As measured, NaVSi2O6 (C2/c, Z = 4, 296 K, diffraction) is found to have a unit-cell volume of 426.7 Å³.

CeGeO4 (scheelite type, I41/a, Z = 4) was studied experimentally, and its unit-cell volume equals 284.9 Å³.

As measured, Na3CuSnSe4 (P21/c, 36 atoms per cell, 293 K, diffraction) is found to have a unit-cell volume of 906.7 Å³.

As measured, Sr3SbFe3Si2O14 (P321, 23 atoms per cell, 295 K, X-ray powder diffraction) is found to have a unit-cell volume of 306.1 Å³.

Fe6Ge6Li (hexagonal, P6/mmm, 39 atoms per cell, X-ray diffraction) was studied experimentally, and its unit-cell volume equals 531.9 Å³.

As measured, YPt3 (Pm-3m, 4 atoms per cell, diffraction) is found to have a unit-cell volume of 67.72 Å³.

Mg4Ta2O9 (P-3c1, Z = 2) was studied experimentally, and its unit-cell volume equals 324 Å³.

Ga2CoO4 (spinel, Fd-3m, 56 atoms per cell) was studied experimentally, and its unit-cell volume equals 576.6 Å³.

As measured, CaPb3 (Pm-3m, 4 atoms per cell, X-ray diffraction) is found to have a unit-cell volume of 117.7 Å³.

As measured, ScV2Al20 (Mg3Ge2Al18-variant, cubic, Fd-3m, 184 atoms per cell, single crystal, 300 K, single-crystal X-ray diffraction) is found to have a unit-cell volume of 3052 Å³.

BaV2Cu3H2O10 (C2/m, Z = 2, diffraction) was studied experimentally, and its unit-cell volume equals 419.2 Å³.

FeS2 (pyrite, Pa-3, 12 atoms per cell, polycrystal, natural mineral in ore, XRD Rietveld refinement) was studied experimentally, and its unit-cell volume equals 157.5 Å³.

Na (Im-3m, 2 atoms per cell, 298 K) was studied experimentally, and its unit-cell volume equals 79.51 Å³.

As measured, TmN (Fm-3m, Z = 4) is found to have a unit-cell volume of 110.6 Å³.

Eu3Ga5 (Amm2, 32 atoms per cell, diffraction) was studied experimentally, and its unit-cell volume equals 773.2 Å³.

Zn3As2 (P42/nmc, 40 atoms per cell) was studied experimentally, and its unit-cell volume equals 817.4 Å³.

As measured, Ba3Ge2O4Te3 (trigonal, R3m, hexagonal axes, Z = 3) is found to have a unit-cell volume of 932.2 Å³.

As measured, FeH12C2N2Cl4 (Pccn, 84 atoms per cell, 273 K, diffraction) is found to have a unit-cell volume of 992.6 Å³.

Y2Fe3Si5 (Sc2Fe3Si5 type, P4/mnc, Z = 4) was studied experimentally, and its unit-cell volume equals 596.2 Å³.

As measured, CaH2 (Pnma, Z = 4, 293 K, diffraction) is found to have a unit-cell volume of 146.8 Å³.

As measured, Na2Au (I4/mcm, Z = 4, diffraction) is found to have a unit-cell volume of 303.8 Å³.

As measured, KFe2Se3 (Cmcm, Z = 4, 5 K, time-of-flight neutron powder diffraction) is found to have a unit-cell volume of 594.2 Å³.

As measured, Na3Sr3GaSb4 (hexagonal, P63mc, Z = 2) is found to have a unit-cell volume of 708 Å³.

VS4 (C2/c, Z = 8, diffraction) was studied experimentally, and its unit-cell volume equals 839.8 Å³.

Sb2Os (Pnnm, Z = 2, 298 K, diffraction) was studied experimentally, and its unit-cell volume equals 127.4 Å³.

EuLuCuSe3 (Cmcm, 24 atoms per cell, powder X-ray diffraction) was studied experimentally, and its unit-cell volume equals 562 Å³.

As measured, NdAl2Ge2 (P-3m1, Z = 1, powder, X-ray diffraction) is found to have a unit-cell volume of 107.8 Å³.

Ca3B4H12O3 (Cmc21, 88 atoms per cell, 298 K, diffraction) was studied experimentally, and its unit-cell volume equals 853.1 Å³.

K6InTe4Cl (P63mc, Z = 2, 298 K, diffraction) was studied experimentally, and its unit-cell volume equals 884.2 Å³.

Cr2HgO4 (Fd-3m, Z = 8, 293 K, diffraction) was studied experimentally, and its unit-cell volume equals 645.9 Å³.

As measured, Ag8SnSe6 (Pmn21, Z = 2, diffraction) is found to have a unit-cell volume of 684 Å³.

As measured, Sr (fcc, Fm-3m, 4 atoms per cell, 99.9% pure, sublimed) is found to have a unit-cell volume of 224.2 Å³.